First-principles data

Task: estimate the r²SCAN result for niobium palladium sulfide (Nb2PdS5) (C2/m, monoclinic).
Answer: PDOS(E_F) of palladium 4d orbitals per eV per atom of Pd 0.13, PDOS(E_F) of niobium 4d orbitals per eV per atom of Nb 0.58 and PDOS(E_F) of sulfur 3p orbitals per eV per atom of S 0.13

Task: estimate the HSE result for barium palladium bismuth oxide (BaPdBiO6) (P312, trigonal) (on the lattice of BaPdSbO6).
Answer: density of electronic states g(E) within roughly 0.2 eV on either side of the Fermi level 0.616 states/eV per atom

Q: What does LDA give for cesium tantalum chloride (Cs2TaCl6) (P-3m1, trigonal)?
A: The formation energy per atom is -2.07 eV/atom.
Measurements on Cs2TaCl6 (Fm-3m) find a formation enthalpy of -1711 kJ/mol (single crystal, 298 K).

Task: estimate the r²SCAN result for IrPdZnIn intermetallic (F-43m, cubic).
Answer: color coordinate L* 80, a* coordinate in CIELAB color space -4, b* (CIELAB color) 10 and chroma (C*_ab) 11

Task: estimate the r2SCAN+U result for lanthanum vanadium oxide (La11V12O36) (P1, triclinic).
Answer: shear modulus G 84 GPa and Young's modulus (Y) 218 GPa

Task: estimate the MACE-MPA-0 (machine-learned potential) result for ordered CuSn0.5Ge0.5Te2 (I-42m, tetragonal) (remark: without LO-TO splitting).
Answer: highest Γ-point phonon frequency 172 cm^-1

Q: What does MS-PBEl give for InSb (Cmcm) (+1% biaxial strain in the (100) plane)?
A: The volume is 28.5 A^3/atom.
As measured, unstrained InSb (F-43m) has a volume of 33.98 Å³/atom (diffraction).

Q: What does r2SCAN+rVV10 give for cesium indium arsenide (CsInAs4) (C2, monoclinic)?
A: The magnetic moment is 0.00 μB/atom.

Q: What does r2SCAN+rVV10 give for P-4m2 InGaAs2(001) [zincblende (100)] on I41/a BaMoO4(001)?
A: The work of separation is 0.720 J/m2, the closest atomic contact across the interface is 2.09 Å and the interfacial dipole energy is 1.29 eV.

Task: estimate the r2SCAN+rVV10 result for cesium manganese titanium sulfide (Cs2MnTiS4) (Fddd, orthorhombic).
Answer: volume 30.8 A^3/atom

Task: estimate the r²SCAN result for Sc2Rh4ZnIn (R-3m).
Answer: absolute value of the nuclear quadrupole coupling constant of zinc 1.90 MHz, highest NQR transition frequency for Zn 0.569 MHz, principal component of the electric field gradient at the indium site 1.55 ×10²¹ V/m², asymmetry parameter of the electric field gradient at In 0.00, absolute value of the nuclear quadrupole coupling constant of indium 29.0 MHz and highest NQR transition frequency for In 4.83 MHz

Q: What does HSE give for As substituting for S (site 3 of 3) in Pb2SSe (Cm) (16.7% As)?
A: The calculated energy of the lowest unoccupied state relative to the highest occupied state is 0.000 eV.

Q: What does MACE-MPA-0 (machine-learned potential) give for ordered InCuHfSe2.5S0.5 (Pm, monoclinic) (-3% uniaxial strain along [100])?
A: The volume is 24.4 A^3/atom.

Q: What does r²SCAN give for F(O) (site 1 of 3) in manganese zinc oxide (MnZn2O3) (Cc, monoclinic) (1 in 18) (remark: doubtful)?
A: The total spin moment m_s of the cell is 0.020 μB and the maximum local spin moment is 4.135 μB.

Task: estimate the r²SCAN result for YFeCo3B (P6/mmm).
Answer: volume 12.6 A^3/atom

Q: What does GGA-PBEsol give for magnesium molybdenum fluoride (MgMoF6) (R-3, rhombohedral)?
A: The density of electronic states g(E) within roughly 0.4 eV on either side of the Fermi level is 0.503 states/eV per atom, the spin polarization near the Fermi level is 100 % and the maximum local spin moment is 1.241 μB.

Q: What does r²SCAN give for Mg3Zn2Al intermetallic (Fd-3m, cubic)?
A: The R(450 nm) is 81 %, the R(550 nm) is 79 %, the R(633 nm) is 80 % and the R(650 nm) is 79 %.

Q: What does an optimally tuned hybrid (PBE-based, with a spin-orbit correction) give for rubidium indium oxide (RbInO2) (Pbca, orthorhombic)?
A: The min. direct gap minus E_g (optimally tuned hybrid DFT) is 0.00 eV.

Q: What does r²SCAN give for AgInO(SO4) (C2/c, monoclinic)?
A: The ∂E_g/∂p is 31.5 meV/GPa, the calculated change in band gap per unit volumetric strain is -2.07 eV, the calculated logarithmic volume derivative of the minimum direct bandgap is -1.49 eV and the K is 65.7 GPa.

Task: estimate the SevenNet-l3i5 (machine-learned potential) result for Ga(Zn) in Sc4AgZn2In intermetallic (R-3m, rhombohedral) (1 in 8).
Answer: ΔE_sub -0.52 eV

Q: What does r2SCAN+rVV10 shifted to the HSE06 gap give for C16H12Cl2OS (P2_1, monoclinic)?
A: The calculated absorption edge offset above E_g is 0.13 eV, the direct-transition absorption onset at α = 10 × 10⁴ cm⁻¹ is 2.29 eV, the α_dir(589 nm) is 0.00 per μm and the ideal solar cell efficiency for a 0.5 μm thick absorber with direct absorption only is 13.5 %.

Q: What does GGA-PBEsol give for InAl3P2Sb2 (Cmm2)?
A: The compression modulus is 64 GPa.

Q: What does r²SCAN give for Zr3Ni2IrZn3 (P-62m)?
A: The unscreened Drude plasma frequency ħω_p is 3.35 eV, the lowest plasmon energy is 15.62 eV, the solar absorptivity of the opaque material is 43 %, the visible transmittance T_vis at a film thickness of 10 nm is 19 %, the spectral extent of optical hyperbolicity is 0.00 eV and the average interband dielectric loss factor ε″ over the 800–2500 nm band is 40.

Q: What does WC give for Zr5Rh4Co intermetallic (P4/mmm, tetragonal)?
A: The density of electronic states g(E) within roughly 0.2 eV on either side of the Fermi level is 0.955 states/eV per atom.